Task: estimate the PET-OMAD-S (machine-learned potential) result for sulvanite NbCu3Se4.
Answer: minimum optical phonon frequency ω_min at the Γ point (imaginary modes negative) 73.45 cm-1, mean coefficient of linear thermal expansion at room temperature 9.763 ppm/°C, Grüneisen parameter at room temperature 0.615, constant-pressure heat capacity (Cp) at room temperature 189.36 J/(mol K) and 298.15 K entropy 286.64 J/(mol K)

Task: estimate the DFT (PBEsol) result for nickeline (NiAs) (P63/mmc) (P = 4 GPa).
Answer: minimum optical phonon frequency ω_min at the Γ point (imaginary modes negative) 124.3 cm-1, mean coefficient of linear thermal expansion at room temperature 10.59 ppm/°C, Grüneisen parameter at room temperature 1.896, constant-pressure heat capacity (Cp) at room temperature 48.22 J/(mol K) and 298.15 K entropy 64.38 J/(mol K)
Measurements on NiAs (P63/mmc) at ambient pressure find a standard entropy of 45.38 J/(mol K) (single crystal, 298.15 K).

Q: What does DFT (PBEsol) give for AlTi3C (Pm-3m)?
A: The minimum optical phonon frequency ω_min at the Γ point (imaginary modes negative) is 226.5 cm-1, the mean coefficient of linear thermal expansion at room temperature is 6.143 ppm/°C, the Grüneisen parameter at room temperature is 1.243, the constant-pressure heat capacity (Cp) at room temperature is 103.90 J/(mol K) and the 298.15 K entropy is 107.90 J/(mol K).

Task: estimate the DFT (PBEsol) result for L21 SnPd2Y.
Answer: minimum optical phonon frequency ω_min at the Γ point (imaginary modes negative) 67.04 cm-1, mean coefficient of linear thermal expansion at room temperature 18.64 ppm/°C, Grüneisen parameter at room temperature 3.196, constant-pressure heat capacity (Cp) at room temperature 103.92 J/(mol K) and 298.15 K entropy 183.92 J/(mol K)

Q: What does DFT (PBEsol) give for cubic BaCl2 (Fm-3m)?
A: The minimum optical phonon frequency ω_min at the Γ point (imaginary modes negative) is 130.7 cm-1, the mean coefficient of linear thermal expansion at room temperature is 21.89 ppm/°C, the Grüneisen parameter at room temperature is 1.749, the constant-pressure heat capacity (Cp) at room temperature is 74.97 J/(mol K) and the 298.15 K entropy is 122.40 J/(mol K).
Experiment gives BaCl2 (Pnma) a heat capacity of 75.1 J/(mol K) (298.15 K) and a standard entropy of 123.68 J/(mol K).

Task: estimate the DFT (PBEsol) result for CaCd2P2 (P-3m1).
Answer: minimum optical phonon frequency ω_min at the Γ point (imaginary modes negative) 76.12 cm-1, mean coefficient of linear thermal expansion at room temperature 14.19 ppm/°C, linear thermal expansion coefficient perpendicular to the c axis at room temperature 11.12 ppm/°C, αc at room temperature 20.32 ppm/°C, Grüneisen parameter at room temperature 1.500 and constant-pressure heat capacity (Cp) at room temperature 119.05 J/(mol K)

Q: What does PET-OMAD-S (machine-learned potential) give for PtAg (P-3m1)?
A: The minimum optical phonon frequency ω_min at the Γ point (imaginary modes negative) is 42.99 cm-1, the mean coefficient of linear thermal expansion at room temperature is 10.74 ppm/°C, the linear thermal expansion coefficient perpendicular to the c axis at room temperature is 9.521 ppm/°C, the αc at room temperature is 13.17 ppm/°C, the Grüneisen parameter at room temperature is 2.270 and the constant-pressure heat capacity (Cp) at room temperature is 49.38 J/(mol K).

Task: estimate the DFT (PBEsol) result for 3R delafossite CuYO2.
Answer: minimum optical phonon frequency ω_min at the Γ point (imaginary modes negative) 123.6 cm-1, Grüneisen parameter at room temperature 0.214, constant-pressure heat capacity (Cp) at room temperature 81.20 J/(mol K) and 298.15 K entropy 98.72 J/(mol K)

Task: estimate the DFT (PBEsol) result for hexagonal Y2O2S (P-3m1).
Answer: minimum optical phonon frequency ω_min at the Γ point (imaginary modes negative) 140.7 cm-1, mean coefficient of linear thermal expansion at room temperature 8.391 ppm/°C, linear thermal expansion coefficient perpendicular to the c axis at room temperature 7.772 ppm/°C, αc at room temperature 9.628 ppm/°C, Grüneisen parameter at room temperature 1.476 and constant-pressure heat capacity (Cp) at room temperature 105.90 J/(mol K)

Task: estimate the DFT (PBEsol) result for BaGe (Cmcm).
Answer: minimum optical phonon frequency ω_min at the Γ point (imaginary modes negative) 70.97 cm-1, mean coefficient of linear thermal expansion at room temperature 14.96 ppm/°C, Grüneisen parameter at room temperature 1.154, constant-pressure heat capacity (Cp) at room temperature 50.08 J/(mol K) and 298.15 K entropy 91.62 J/(mol K)

Q: What does PET-OMAD-S (machine-learned potential) give for AlN?
A: The minimum optical phonon frequency ω_min at the Γ point (imaginary modes negative) is 224.5 cm-1, the mean coefficient of linear thermal expansion at room temperature is 3.367 ppm/°C, the linear thermal expansion coefficient perpendicular to the c axis at room temperature is 4.190 ppm/°C, the αc at room temperature is 1.720 ppm/°C, the Grüneisen parameter at room temperature is 0.799 and the constant-pressure heat capacity (Cp) at room temperature is 30.84 J/(mol K).
When it is measured, the linear thermal expansion coefficient is 4.4 10⁻⁶/K (ceramic, >99.8% purity), the linear thermal expansion coefficient is 5.27 10⁻⁶/K (hexagonal, in the basal plane, 293 to 1073 K), the linear thermal expansion coefficient is 4.2 10⁻⁶/K (along c, 293 to 1073 K) and the heat capacity is 30.2 J/(mol K) (300 K, tabulated as constant-volume specific heat).

Task: estimate the DFT (PBEsol) result for anatase TiO2 (I41/amd).
Answer: minimum optical phonon frequency ω_min at the Γ point (imaginary modes negative) 139.7 cm-1, mean coefficient of linear thermal expansion at room temperature 5.078 ppm/°C, Grüneisen parameter at room temperature 1.002, constant-pressure heat capacity (Cp) at room temperature 56.22 J/(mol K) and 298.15 K entropy 51.90 J/(mol K)
As measured, it has a linear thermal expansion coefficient of 10.2 10⁻⁶/K (anatase, polycrystal), a heat capacity of 56.7 J/(mol K) (anatase, 298 K) and a standard entropy of 49.92 J/(mol K) (anatase, 298 K). As measured, TiO2 (phase not stated) has a Grüneisen parameter of 1.72.

Task: estimate the PET-OMAD-S (machine-learned potential) result for A15 HgTi3.
Answer: minimum optical phonon frequency ω_min at the Γ point (imaginary modes negative) 93.58 cm-1, mean coefficient of linear thermal expansion at room temperature 9.998 ppm/°C, Grüneisen parameter at room temperature 1.600, constant-pressure heat capacity (Cp) at room temperature 95.08 J/(mol K) and 298.15 K entropy 126.56 J/(mol K)

Q: What does PET-OMAD-S (machine-learned potential) give for ScKO2 (R-3m)?
A: The minimum optical phonon frequency ω_min at the Γ point (imaginary modes negative) is 122.7 cm-1, the mean coefficient of linear thermal expansion at room temperature is 13.09 ppm/°C, the linear thermal expansion coefficient perpendicular to the c axis at room temperature is 12.32 ppm/°C, the αc at room temperature is 14.62 ppm/°C, the Grüneisen parameter at room temperature is 1.552 and the constant-pressure heat capacity (Cp) at room temperature is 84.52 J/(mol K).

Task: estimate the DFT (PBEsol) result for pyrite FeS2 (Pa-3).
Answer: minimum optical phonon frequency ω_min at the Γ point (imaginary modes negative) 222.4 cm-1, mean coefficient of linear thermal expansion at room temperature 7.223 ppm/°C, Grüneisen parameter at room temperature 1.499, constant-pressure heat capacity (Cp) at room temperature 60.78 J/(mol K) and 298.15 K entropy 49.77 J/(mol K)
In the lab, FeS2 (Pa-3) shows a linear thermal expansion coefficient of 9.25 10⁻⁶/K (283 to 338 K, precision X-ray powder diffraction), a Grüneisen parameter of 1.47 (298 K, from measured expansion, compressibility, heat capacity), a heat capacity of 62.2 J/(mol K) (pyrite, 298.15 K) and a standard entropy of 52.9 J/(mol K) (pyrite, 298 K).

Task: estimate the DFT (PBEsol) result for GaInN2 (I-42d).
Answer: minimum optical phonon frequency ω_min at the Γ point (imaginary modes negative) 137.6 cm-1, mean coefficient of linear thermal expansion at room temperature 3.860 ppm/°C, Grüneisen parameter at room temperature 0.787, constant-pressure heat capacity (Cp) at room temperature 75.24 J/(mol K) and 298.15 K entropy 79.16 J/(mol K)